Computed values

r²SCAN+U gives Na4Sc3CrO8 (space group R-3m) a Curie Weiss temperature of -7.5 K. r²SCAN+U gives Ba2ScMoO6 (space group I4/mmm) a Curie Weiss temperature of -96 K. DFT (r2SCAN) predicts that Ca2GdRuO6 (space group Pc) has a Curie Weiss temperature of -14 K. As measured, CaV2O4 (Pnma) has a Curie-Weiss temperature of -418 K (from the magnetic susceptibility, on a single crystal). r²SCAN+U predicts that CaV2O4 (space group Fddd) has a Curie Weiss temperature of 8.9 K. DFT (r2SCAN) gives AgB2S4O16 (space group P-1) a Curie Weiss temperature of -1.2 K. r²SCAN+U predicts that Sr3CuNb2O9 (space group C2/m) has a Curie Weiss temperature of -8.9 K. DFT (r2SCAN) predicts that MoCoGe (space group Pnma) has a Curie Weiss temperature of 121 K. r²SCAN+U gives nickel antimonate (space group P42/mnm) a Curie Weiss temperature of -20 K.